Experimentally, FeSO4·H2O (C2/c) has a bulk modulus of 45 GPa (high-pressure diffraction). When szomolnokite (FeSO4·H2O) (space group C2/c) is calculated with HSE06+D3, Reuss's bound, as under hydrostatic pressure (remark: D3 may have made this false), the bulk modulus is 50 GPa.
When Rh₃Si₇ (space group Im-3m, cubic) is calculated with r²SCAN, the energy of formation is -0.41 eV/atom.